Task: estimate the PET-OMAD-S (machine-learned potential) result for AlB2-type ZrB2.
Answer: isotropically averaged linear thermal expansion coefficient (TEC) at room temperature 6.002 ppm/K, Grüneisen parameter at room temperature 1.448, heat capacity C_p at room temperature 50.22 J/(mol K) and third-law entropy at 298.15 K 38.22 J/(mol K)
In the lab, it shows a linear thermal expansion coefficient of 5.9 10⁻⁶/K (AlB2 type (C32), ceramic), a heat capacity of 11.53 cal/(mol K) (single crystal, 298.15 K) and a standard entropy of 35.9 J/(mol K) (298 K).

Task: estimate the DFT-PBEsol result for Mg8PbSi3 [Pm-3m].
Answer: isotropically averaged linear thermal expansion coefficient (TEC) at room temperature 14.96 ppm/K, Grüneisen parameter at room temperature 1.379, heat capacity C_p at room temperature 279.5 J/(mol K) and third-law entropy at 298.15 K 344.8 J/(mol K)

Q: What does a learned potential, harmonic, at constant volume, on a structure that the potential relaxed and DFT didn't give for K2O2 [Immm]?
A: The harmonic heat capacity at 298 K by a learned potential is 87.6 J/(mol K).
Measurements on K2O2 (Cmce) find a heat capacity of 95.38 J/(mol K) (298 K).

Q: What does DFT-PBEsol give for MgAgSn [F-43m]?
A: The lowest ω_opt(Γ) (< 0 if imaginary) is 141.2 cm^-1, the isotropically averaged linear thermal expansion coefficient (TEC) at room temperature is 16.27 ppm/K, the Grüneisen parameter at room temperature is 1.749, the heat capacity C_p at room temperature is 74.46 J/(mol K) and the third-law entropy at 298.15 K is 116.67 J/(mol K).

Task: estimate the a learned potential, harmonic, at constant volume, on a structure that the potential relaxed and DFT didn't result for Sr4FeO5 [Immm].
Answer: harmonic heat capacity at 298 K by a learned potential 218 J/(mol K)

Task: estimate the DFT-PBEsol result for anti-La2O3-type Mg3Sb2 (at 2 GPa).
Answer: lowest ω_opt(Γ) (< 0 if imaginary) 78.19 cm^-1, isotropically averaged linear thermal expansion coefficient (TEC) at room temperature 14.10 ppm/K, Grüneisen parameter at room temperature 1.439, heat capacity C_p at room temperature 119.70 J/(mol K) and third-law entropy at 298.15 K 178.50 J/(mol K)
Measurements on Mg3Sb2 (P-3m1) at ambient pressure find a linear thermal expansion coefficient of 22.3 10⁻⁶/K (polycrystal, 300 to 773 K, dilatometry), a heat capacity of 120 J/(mol K) (290 to 373 K, mean over 17-100 C) and a standard entropy of 136.7 J/(mol K) (298 K).

Q: What does PET-OMAD-S (machine-learned potential) give for Heusler TiNi2Ga [Fm-3m]?
A: The lowest ω_opt(Γ) (< 0 if imaginary) is 119.9 cm^-1, the isotropically averaged linear thermal expansion coefficient (TEC) at room temperature is 14.37 ppm/K, the Grüneisen parameter at room temperature is 2.303, the heat capacity C_p at room temperature is 96.52 J/(mol K) and the third-law entropy at 298.15 K is 132.08 J/(mol K).

Q: What does PET-OMAD-S (machine-learned potential) give for MgO?
A: The isotropically averaged linear thermal expansion coefficient (TEC) at room temperature is 10.96 ppm/K, the Grüneisen parameter at room temperature is 1.607, the heat capacity C_p at room temperature is 37.92 J/(mol K) and the third-law entropy at 298.15 K is 27.76 J/(mol K).
In the lab, it shows a linear thermal expansion coefficient of 10.5 10⁻⁶/K (300 K, handbook value), a Grüneisen parameter of 1.515 (rock salt, 293 K), a heat capacity of 35.4 J/(mol K) (300 K) and a standard entropy of 6.4 cal/(mol K) (298 K, low-temperature heat capacity).

Task: estimate the r²SCAN, quasi-harmonic to first order, at constant pressure, with the electrons' part, if any result for SmNbO4 [P21/c].
Answer: constant-pressure heat capacity C_p at room temperature computed with the r2SCAN functional 117.6 J/(mol K)

Q: What does PET-OMAD, anharmonic (SCPH), at 300 K (on a structure that the potential relaxed and DFT didn't) give for TlAgF4 [R-3m] (temperature: 300)?
A: The SCPH atomic volume at room temperature using a machine learning interatomic potential is 14.64 Å³ per atom and the MLP-based SCPH phonon entropy S_ph at room temperature is 199.8 J/(mol K).

Q: What does a learned potential, harmonic, at constant volume, on a structure that the potential relaxed and DFT didn't give for KYTe2 [R-3m] (element: Te)?
A: The harmonic heat capacity at 298 K by a learned potential is 97.2 J/(mol K).

Task: estimate the PET-OMat, quasi-harmonic to first order, at constant pressure (on a structure that the potential relaxed and DFT didn't) result for YCoC [P4_2/mmc].
Answer: constant-pressure heat capacity at room temperature from a machine-learning potential 61.5 J/(mol K)